Calculated properties

Compound & Symmetry & System & Method & Remark & Result & lab value \\
\hline
weberite-type Ag2CoAlF7 & - & - & DFT-r2SCAN & - & a 7.201 Å; cell parameter along the b axis 10.06 Å; lattice parameter c 7.670 Å & a = 7.252, b = 10.16, c = 7.601 Å (powder, on the paper's own axes) \\
1T-platinum disulphide & - & - & PBE0 & it relaxed far from the starting structure & a 3.525 Å; lattice parameter c 6.496 Å & a = 3.543, c = 5.039 Å (Cd(OH)2 type, 293 K, X-ray powder diffraction) \\
Al6 Pt1 Si4 Tb2 & R$\bar{3}$m, #166 & Au on the Pt site (Au$_\text{Pt}$), 1 of 4 replaced & DFT-PBEsol & - & a 4.137 Å; lattice parameter c 50.33 Å; mean dopant-site bond length (CN = 8) 2.575 Å; change in cell volume per atom 0.296 % & - \\
FeCo3Ga4 & P4/mmm & - & DFT-r2SCAN & doubtful & a 2.833 Å; lattice parameter c 11.94 Å & - \\
ilmenite-type zinc tin trioxide & - & Sc on the Zn site (Sc$_\text{Zn}$), 1 of 8 replaced & DFT-r2SCAN & - & a 5.330 Å; lattice parameter c 14.16 Å; mean dopant-site bond length (CN = 6) 2.135 Å; change in cell volume per atom 1.865 % & - \\
Al1 Cl6 Ru1 & R$\bar{3}$m, #166 & - & r2SCAN+rVV10 & not the ground state & a 11.89 Å; lattice parameter c 5.911 Å; mass density 2.344 g/cm^3; ⟨d$_{NN}$⟩ 2.332 Å; shortest Cl–neighbor distance in the first coordination shell 2.327 Å; distance from chlorine to the furthest atom in its first coordination sphere 2.360 Å & - \\
Au5 Pd2 Zn1 & Pbam, #55 & Pt on the Au site (Pt$_\text{Au}$) (site 3 of 3), 1 of 20 replaced & DFT-r2SCAN & - & a 5.725 Å; cell parameter along the b axis 11.48 Å; lattice parameter c 3.969 Å; mean dopant-site bond length (CN = 12) 2.841 Å; change in cell volume per atom -0.485 % & - \\
MgRh2BiO6 & R3 & - & DFT-r2SCAN & - & a 5.400 Å; lattice parameter c 13.56 Å & - \\
CdBr2 & - & sheet, two layers, turned 180°, Br over Br & r2SCAN+D3(BJ) & - & a 3.983 Å; ⟨d$_{NN}$⟩ 2.788 Å; distance between the outermost atomic planes 10.15 Å; center-to-center interlayer distance 6.990 Å & - \\
Hf1 N1 O2 Y1 & I2$_1$2$_1$2$_1$, #24 & - & DFT-HSE06 & - & a 5.618 Å; cell parameter along the b axis 5.741 Å; lattice parameter c 8.003 Å; mass density 8.064 g/cm^3; ⟨d$_{NN}$⟩ 2.127 Å; shortest Y–neighbor distance in the first coordination shell 2.261 Å & - \\
Ge1 Mn8 & I4/mmm, #139 & biaxially strained by +0.8% in the (001) plane & DFT-r2SCAN & - & a 7.510 Å; lattice parameter c 3.472 Å; mass density 8.684 g/cm^3; ⟨d$_{NN}$⟩ 2.362 Å; shortest Mn–neighbor distance in the first coordination shell 2.326 Å; distance from manganese to the furthest atom in its first coordination sphere 2.660 Å & - \\
Pd12 Sn3 Ti1 & P4/mmm, #123 & - & DFT-r2SCAN & - & a 3.977 Å; lattice parameter c 15.88 Å & - \\